We ran r2SCAN on ScPtIn₅ (P4/mmm) and found that its electrons per atom (filled shells, Sc 3d) is 2.0, its band centre from the Fermi level (filled shells, Sc 3d) is -1.99 eV, its electrons per atom (filled shells, Pt 5d) is 9.0, its band centre from the Fermi level (filled shells, Pt 5d) is -4.01 eV, its electrons per atom (filled shells, In 5s) is 1.1 and its band centre from the Fermi level (filled shells, In 5s) is -6.12 eV. We ran r2SCAN on NaCaLuH6 (P-6) (at 2.5 GPa) and found that its lowest optical phonon at the zone centre (negative if imaginary) is 59.12 cm⁻¹. When CoB (Pnma) is measured, a = 5.25, b = 3.042, c = 3.956 Å (powder X-ray diffraction, on the paper's own axes). We ran BEEF-vdW on CoB (Pnma) and found that its lattice constant a is 5.191 Å, its lattice constant b is 3.059 Å and its lattice constant c is 3.932 Å. We ran r2SCAN on MgHf₂ZrIr₄ (R3̄m) and found that its net moment is 0.2 μB/atom. We ran SG4 on Sn₆Si₃C (I4̄m2) (at 2 GPa) (remark: doubtful) and found that its density of states within about 0.2 eV of the Fermi level is 0.201 states/eV per atom. When an InGaTe₃(100) slab (C2) (12.8 Å film) is calculated with MS1, the surface electron affinity is 4.5 eV. When La₂RhPtP₂ (P6̄m2) is calculated with r2SCAN, the mean Bader charge (La) is 1.66 e, the mean Bader charge (Rh) is -0.72 e, the mean Bader charge (Pt) is -0.92 e and the mean Bader charge (P) is -0.84 e. We ran r2SCAN+rVV10 on GeP (P3̄m1) and found that its states at the Fermi level per eV per atom of its element (Ge 4s) is 0.075, its states at the Fermi level per eV per atom of its element (Ge 4p) is 0.077 and its states at the Fermi level per eV per atom of its element (P 3p) is 0.14.